Simulation summary

r²SCAN gives Ba2CuO3 [Immm] a ΔE_f of -2.2 eV/atom.

r²SCAN gives KLuO2 [P63/mmc] a volumetric mass density of 6.72 g cm⁻³, an energy above the convex hull of competing phases of -164 meV/atom and an E_coh of 5.73 eV/atom.

r2SCAN+rVV10 gives 1T-TiTe2 a mean absorption cross section per unit volume of a small sphere in water at wavelengths from 700 to 1350 nm of 6.5 μm² per μm³ and a mean absorption cross section per unit volume of a small sphere in water at wavelengths from 400 to 700 nm of 14.5 μm² per μm³.

r²SCAN gives Li5Ni3O8 [C2/m] a mean atomic volume of 8 Å^3/atom.

r2SCANh gives CuB2PS2 [Cc] a calculated bandgap energy of 1.8 eV.

r2SCAN+D4 gives zinc-blende GaP a mean atomic volume of 20 Å^3/atom. Experimentally, it has a volume of 20.24 Å³/atom (diffraction).

GLLB-SC gives Ti2SnSiO8 [Pmmm] a calculated bandgap energy of 3.3 eV.

r2SCAN+rVV10 predicts that Ti2InB2 [P-6m2] has a width of the photon-energy range with indefinite permittivity of 0.00 eV, a CIE 1976 a,b chroma of 5, a L* value of 73, a colour coordinate a* of 5, a CIE b* of -2 and a minimum plasma energy over polarizations of 2.20 eV.